Computed values

| Compound | Symmetry | System | Theory | Remark | Result | measured |
|---|---|---|---|---|---|---|
| C10H10LiNO3 | C2 | - | r²SCAN+rVV10 | - | m_e* along b 1.4 mₑ | - |
| tetragonal indium(II) telluride | I4/mcm | -2.4% biaxial strain in the (100) plane | DFT (r2SCAN) | doubtful: the gap is so narrow that the bands may be crossed or inverted | computed lowest direct bandgap 0.134 eV | unstrained InTe (tetragonal TlSe-type, I4/mcm): band gap 0.4 eV (77 K, scanning tunnelling spectroscopy) |
| RbK₂PtO₂ | Pnnm | - | DFT (r2SCAN) | - | single-crystal elastic constant C11 41.2 GPa; single-crystal elastic constant C12 22.5 GPa; single-crystal elastic constant C13 19.0 GPa; single-crystal elastic constant C22 28.0 GPa; single-crystal elastic constant C23 19.4 GPa; single-crystal elastic constant C33 52.3 GPa | - |
| Ag₆SiO₄(SeO₄) | I4₁/amd | vacant Ag site (Va_Ag), site 8e at 0 0.25 0.11 | r²SCAN with HSE06 band edges | - | (-/0) acceptor level above the valence band 0.07 eV; (-/0) acceptor level below the conduction band 0.75 eV | - |
| Y₆Bi₅Sb | C2/m | - | hybrid DFT (HSE06) | - | computed fundamental gap including spin–orbit effects 0.00 eV | - |
| Na3AlBi2 | Ibam | - | r²SCAN+SOC | - | magnitude of the valence-band spin splitting 0.00 meV; VB spin-splitting coefficient α 0.00 eV Å; SOC-induced conduction-band spin splitting 0.00 meV; spin-splitting parameter α of the conduction band 0.00 eV Å | - |
| TiMnFeGe | F4̄3m | - | DFT (r2SCAN) | - | atomic volume 14 Å^3/atom | - |
| Ni(111) (Fm3̄m) deposited on GaGeTe(0001) (R3̄m) | - | - | r²SCAN+rVV10 | this method failed a lab check: work of separation | interfacial work of separation 1.07 J/m2 | - |
| Zr(101̄0) (P6₃/mmc) deposited on CaO₂(001) (I4/mmm) | - | - | r²SCAN+rVV10 | this method failed a lab check: work of separation | interfacial work of separation 11.78 J/m2 | - |
| Na₃SbO₃ | I4̄3m | - | DFT (r2SCAN) | - | NN Sb–O separation 1.96 angstrom; NN Na–O separation 2.38 angstrom | - |
| ordered Li₄Sn₀.₅Si₀.₅O₄ | Amm2 | - | DFT (PBEsol) | doubtful | reciprocal of the direction-averaged inverse hole effective mass 5.828 mₑ | - |
| MoS₂(0001) (R3m)/CsGeI₃(112̄0) (R3m) heterojunction | - | - | r²SCAN+rVV10 with HSE06 band edges | - | hole barrier from MoS₂ into CsGeI₃ -0.52 eV; electron barrier from CsGeI₃ into MoS₂ -0.17 eV | - |
| Hf₃C₂ | P3̄m1 | on the lattice of Sc3C2 | PET-MAD-S 1.6 (machine-learned potential) | doubtful: it relaxed to a cell whose proportions differ from the given one's by over 8% | frequency of the lowest Γ-point optical mode (negative values denote imaginary frequencies) 95.77 cm⁻¹ | - |
| LaAcO₂Te | I4mm | - | DFT (r2SCAN) | - | rms atomic displacement of lanthanum per Cartesian direction at 298 K 0.079 angstrom; rms atomic displacement of actinium per Cartesian direction at 298 K 0.077 angstrom; rms atomic displacement of oxygen per Cartesian direction at 298 K 0.088 angstrom; rms atomic displacement of tellurium per Cartesian direction at 298 K 0.102 angstrom | - |
| Cu₃AsS₃ | C2/c | - | r²SCAN shifted to the HSE06 gap | - | static index of refraction (electronic only) 3.01; optical permittivity ε_opt 9.07; refractive index at a wavelength of 589 nm 3.55; birefringence in the long-wavelength limit 0.148; Δn at 589 nm 0.201; direct absorption onset at α = 1 μm⁻¹ 2.20 eV | - |
| K₂CoF₆ | Fm3̄m | - | r²SCAN+U | - | average cobalt spin moment with its induced spin polarisation included 1 μ_B | - |